compound  symmetry  case  measured  functional  result
carobbiite (potassium fluoride)  -  -  C44 = 12.81 GPa (B1, single crystal, 298 K, adiabatic)  r2SCAN+D4  c$_{33}$ 79.8 GPa; c$_{44}$ 12.2 GPa; c$_{66}$ 12.2 GPa
Ti3Se2Te4  P-3m1  on the lattice of Zr3Se2Te4  -  r2SCAN+D3(BJ)  c$_{33}$ 8.37 GPa; c$_{44}$ 7.61 GPa; Poisson's ratio from the Hill-averaged bulk and shear moduli 0.106
CuCd$_{2}$AlTe$_{4}$  I-42m, tetragonal  -  -  HSE  c$_{33}$ 60.36 GPa; c$_{44}$ 25.42 GPa; Poisson's ratio from the Hill-averaged bulk and shear moduli 0.314; v$_{L}$ (polycrystal) 3.560 km/s; v$_{t}$ (polycrystal) 1.855 km/s; elastic-constant Debye temperature T$_{D}$ 196.0 K
TiFe  Pm-3m, cubic  -  C44 = 74.9 GPa (B2 (CsCl type), ultrasonic resonance and velocity)  revPBE  c$_{33}$ 372 GPa; c$_{44}$ 75.4 GPa; c$_{66}$ 75.4 GPa
Sc$_{4}$YAl$_{3}$N$_{8}$  R3m, rhombohedral  -  -  GGA-PBEsol  c$_{33}$ 475.6 GPa; c$_{44}$ 142.1 GPa; Poisson's ratio from the Hill-averaged bulk and shear moduli 0.225; v$_{L}$ (polycrystal) 9.492 km/s; v$_{t}$ (polycrystal) 5.657 km/s; elastic-constant Debye temperature T$_{D}$ 852.1 K
Hf$_{3}$Ru$_{2}$Co  P4/mmm, tetragonal  -  -  GGA-PBEsol  c$_{33}$ 342.7 GPa; c$_{44}$ 71.35 GPa; Poisson's ratio from the Hill-averaged bulk and shear moduli 0.310; v$_{L}$ (polycrystal) 4.798 km/s; v$_{t}$ (polycrystal) 2.515 km/s; elastic-constant Debye temperature T$_{D}$ 332.1 K
ScZrNi4Al2  P-6m2  -  -  HSEsol  c$_{33}$ 211.4 GPa; c$_{44}$ 43.01 GPa; Poisson's ratio from the Hill-averaged bulk and shear moduli 0.353; v$_{L}$ (polycrystal) 5.867 km/s; v$_{t}$ (polycrystal) 2.799 km/s; elastic-constant Debye temperature T$_{D}$ 388.5 K
Ca$_{4}$PAsO  I4mm, tetragonal  -  -  GGA-PBEsol  c$_{33}$ 109.8 GPa; c$_{44}$ 39.40 GPa; Poisson's ratio from the Hill-averaged bulk and shear moduli 0.215; v$_{L}$ (polycrystal) 6.262 km/s; v$_{t}$ (polycrystal) 3.774 km/s; elastic-constant Debye temperature T$_{D}$ 445.4 K
Ti$_{3}$NiRh$_{2}$  P4/mmm, tetragonal  -  -  HSE  c$_{33}$ 292.4 GPa; c$_{44}$ 49.12 GPa; Poisson's ratio from the Hill-averaged bulk and shear moduli 0.386; v$_{L}$ (polycrystal) 5.728 km/s; v$_{t}$ (polycrystal) 2.471 km/s; elastic-constant Debye temperature T$_{D}$ 343.5 K
CaAgCuSi$_{2}$  I-4m2, tetragonal  -  -  DFT-LDA  c$_{33}$ 189.6 GPa; c$_{44}$ 56.94 GPa; Poisson's ratio from the Hill-averaged bulk and shear moduli 0.283; v$_{L}$ (polycrystal) 5.670 km/s; v$_{t}$ (polycrystal) 3.121 km/s; elastic-constant Debye temperature T$_{D}$ 404.6 K
Hf$_{8}$Si  I4/mmm, tetragonal  -  -  r²SCAN  c$_{33}$ 152.8 GPa; c$_{44}$ 78.99 GPa; Poisson's ratio from the Hill-averaged bulk and shear moduli 0.294; v$_{L}$ (polycrystal) 3.740 km/s; v$_{t}$ (polycrystal) 2.019 km/s; elastic-constant Debye temperature T$_{D}$ 243.6 K
BaYRe$_{4}$P$_{4}$  P4/mmm, tetragonal  at a pressure of 3 GPa  -  r²SCAN  c$_{33}$ 155.1 GPa; c$_{44}$ 48.45 GPa; Poisson's ratio from the Hill-averaged bulk and shear moduli 0.312; v$_{L}$ (polycrystal) 4.525 km/s; v$_{t}$ (polycrystal) 2.367 km/s; elastic-constant Debye temperature T$_{D}$ 300.1 K